First-principles data

Crystal & Symmetry & System & Method & Result & lab value \\
\hline
In$_2$TeSe & R3m, no. 160 & two-dimensional (2D) nanosheet, 3 monolayers & MACE-MPA-0+D3(BJ) (machine-learned potential) & cleaving energy 0.31 J m⁻² & - \\
HfBaSiO₅ & C2/c, No. 15 & - & r2SCAN & crystallographic density D$_x$ 6.19 g/cc; E$_{hull}$ (compound itself excluded from the hull) 45 meV/atom; atomization energy per atom 6.82 eV atom⁻¹ & - \\
Rb & Im-3m & - & optB88-vdW & atomic volume 71.5 A^3/atom & volume = 88.70 Å³/atom (90 K, diffraction) \\
In & I4/mmm & +1% biaxial strain in the (110) plane & r2SCAN & ρ(300 K) 9.7 uOhm cm & unstrained In (face-centered tetragonal, I4/mmm): resistivity = 8.37 μΩ cm (273 K) \\